compound, symmetry, system, method, result, experiment
trigonal AgTlGeCl6, P312, -, BLYP, lowest Γ-point phonon frequency excluding acoustic modes (imaginary reported as negative) 12.58 cm^-1, -
monoclinic MoSSe, Cm, "+2.25% biaxial strain in (100), no Poisson relaxation", rVV10, lowest Γ-point phonon frequency excluding acoustic modes (imaginary reported as negative) 110.3 cm^-1, -
orthorhombic Cs2TiSe3, Cmcm, -, DFT-HSE06, lowest Γ-point phonon frequency excluding acoustic modes (imaginary reported as negative) 28.57 cm^-1, -
monoclinic SnSi4O9, C2, -, DFT-r2SCAN, lowest Γ-point phonon frequency excluding acoustic modes (imaginary reported as negative) 70.38 cm^-1; mean electronic dielectric constant ε∞ 3.308; static refractive index n(0) averaged over directions 1.819, -
rhombohedral CsRbSrS2O8, R3m, keeping the CsRbSrSe2O8 lattice, DFT-r2SCAN, lowest Γ-point phonon frequency excluding acoustic modes (imaginary reported as negative) -51.97 cm^-1; mean electronic dielectric constant ε∞ 2.427; static refractive index n(0) averaged over directions 1.558; optical birefringence (extraordinary minus ordinary) -0.017, -
Ti3Mo2Si2C7, R3m, -1.5% biaxial strain in the (0001) plane, DFT-r2SCAN, lowest Γ-point phonon frequency excluding acoustic modes (imaginary reported as negative) 35.59 cm^-1, -
monoclinic ZrScRh10, C2/m, [100] axis strained uniaxially by -2.25%, PET-OMAD-S (machine-learned potential), lowest Γ-point phonon frequency excluding acoustic modes (imaginary reported as negative) 90.94 cm^-1, -
monoclinic BaCO3, -, at 12 GPa, DFT-r2SCAN, lowest Γ-point phonon frequency excluding acoustic modes (imaginary reported as negative) 108.4 cm^-1; mean electronic dielectric constant ε∞ 3.291; static refractive index n(0) averaged over directions 1.814, BaCO3 (Pnma) at ambient pressure: refractive index = 1.6 (pigment)
orthorhombic HgZn3SeTe3, Pmm2, -, DFT-PBEsol, lowest Γ-point phonon frequency excluding acoustic modes (imaginary reported as negative) 26.83 cm^-1, -
La2PtPdP2, P-6m2, -, DFT-PBEsol, lowest Γ-point phonon frequency excluding acoustic modes (imaginary reported as negative) 44.50 cm^-1, -
orthorhombic Nb8Ga, Fmmm, -, SevenNet-l3i5 (machine-learned potential), lowest Γ-point phonon frequency excluding acoustic modes (imaginary reported as negative) 58.25 cm^-1, -
palmierite-type Ba3Nb2O8, -, (0001) in-plane biaxial strain of -0.8%, DFT-PBEsol, lowest Γ-point phonon frequency excluding acoustic modes (imaginary reported as negative) -57.08 cm^-1; mean electronic dielectric constant ε∞ 3.915; static refractive index n(0) averaged over directions 1.979; optical birefringence (extraordinary minus ordinary) 0.033, -
8H-SiC, -, at 5 GPa, DFT-r2SCAN, "lowest Γ-point phonon frequency excluding acoustic modes (imaginary reported as negative) 115.7 cm^-1; average κL at 300 K 393.7 W/(m K); lattice thermal conductivity κ⊥ (normal to c) at 300 K 443.9 W/(m K); κph ∥ c at 300 K 293.2 W/(m K); κl,avg (300 K, no isotope scattering) 451.8 W/(m K)", "SiC (4H, P63mc) at ambient pressure: thermal conductivity = 345 W/(m K) (single crystal, along c, 300 K, semi-insulating); SiC (6H, P63mc) at ambient pressure: thermal conductivity = 4.9 W/(cm K) (in the basal plane, 298 K); SiC (hexagonal (listed as wurtzite), P63mc) at ambient pressure: thermal conductivity = 4.9 W/(cm K)"
orthorhombic In6AsSb5, Pmmm, -, PET-OMat-S (machine-learned potential), lowest Γ-point phonon frequency excluding acoustic modes (imaginary reported as negative) -54.39 cm^-1, -
InGa3N4, Amm2, -, DFT-r2SCAN, "lowest Γ-point phonon frequency excluding acoustic modes (imaginary reported as negative) 105.4 cm^-1; average κL at 300 K 77.19 W/(m K); κl,avg (300 K, no isotope scattering) 84.42 W/(m K)", "In0.25Ga0.75N (alloy, P63mc): thermal conductivity = 2.8 W/(m K) (film, 608 nm, 295 K, time-domain thermoreflectance)"
triclinic BaCuAgGeS3Se, P1, keeping the SrCuAgGeS3Se lattice, DFT-HSE06, lowest Γ-point phonon frequency excluding acoustic modes (imaginary reported as negative) 33.12 cm^-1, -
rhombohedral TlPbTeBr, R3m, -, DFT-PBEsol, lowest Γ-point phonon frequency excluding acoustic modes (imaginary reported as negative) 42.68 cm^-1, -
orthorhombic ordered Ge0.5Si4.5C, Pmm2, [100] axis strained uniaxially by +0.8%, PET-MAD-S 1.6 (machine-learned potential), lowest Γ-point phonon frequency excluding acoustic modes (imaginary reported as negative) 87.96 cm^-1, -
Nb4C2SeSTe2, Cm, +1.5% biaxial strain in the (100) plane, r²SCAN+D3(BJ), lowest Γ-point phonon frequency excluding acoustic modes (imaginary reported as negative) 94.37 cm^-1, -
YNiGa2, R-3m, -, HSE12, lowest Γ-point phonon frequency excluding acoustic modes (imaginary reported as negative) 108.2 cm^-1, -
rhombohedral CdPb3Se3Te, R3m, -, DFT-r2SCAN, lowest Γ-point phonon frequency excluding acoustic modes (imaginary reported as negative) 35.33 cm^-1, -
ScMnPt2, P4/mmm, -, SevenNet-0 (machine-learned potential), lowest Γ-point phonon frequency excluding acoustic modes (imaginary reported as negative) 67.62 cm^-1, -
V5Ge, Cmmm, -, DFT-PBEsol, lowest Γ-point phonon frequency excluding acoustic modes (imaginary reported as negative) 124.1 cm^-1; electron-phonon coupling constant λ 0.502; mean free path of electrons at 300 K 2.902 nm, -
LuCuSi, P63mc, +3% biaxial strain in the (0001) plane, DFT-r2SCAN, lowest Γ-point phonon frequency excluding acoustic modes (imaginary reported as negative) 97.73 cm^-1, -
tetragonal Sc3Ag2Zn, P4/mmm, -, DFT-PBEsol, lowest Γ-point phonon frequency excluding acoustic modes (imaginary reported as negative) 80.38 cm^-1, -
hexagonal YNi3Ag2, P6/mmm, -, DFT-r2SCAN, lowest Γ-point phonon frequency excluding acoustic modes (imaginary reported as negative) -65.73 cm^-1, -
GeSi3, P2/m, -0.5% biaxial strain in the (010) plane, DFT-HSE06, lowest Γ-point phonon frequency excluding acoustic modes (imaginary reported as negative) 83.03 cm^-1, -
monoclinic Ba2Rh2Si3Ge3, C2, [001] axis strained uniaxially by -1.5%, PET-OMAD-S (machine-learned potential), lowest Γ-point phonon frequency excluding acoustic modes (imaginary reported as negative) 78.67 cm^-1, -
triclinic Cu2HgBrCl2I, P1, (001) in-plane biaxial strain of +1.6%, DFT-PBEsol, lowest Γ-point phonon frequency excluding acoustic modes (imaginary reported as negative) 29.08 cm^-1, -
orthorhombic HfV2Si6, C222, -, DFT-r2SCAN, lowest Γ-point phonon frequency excluding acoustic modes (imaginary reported as negative) 116.3 cm^-1, -
hexagonal YHBrI, P63mc, at 3 GPa, MACE-MPA-0+D3(BJ) (machine-learned potential), lowest Γ-point phonon frequency excluding acoustic modes (imaginary reported as negative) 26.53 cm^-1, -
Sc6AlN7, Immm, +1.6% biaxial strain in the (001) plane, DFT-r2SCAN, lowest Γ-point phonon frequency excluding acoustic modes (imaginary reported as negative) -171.8 cm^-1, -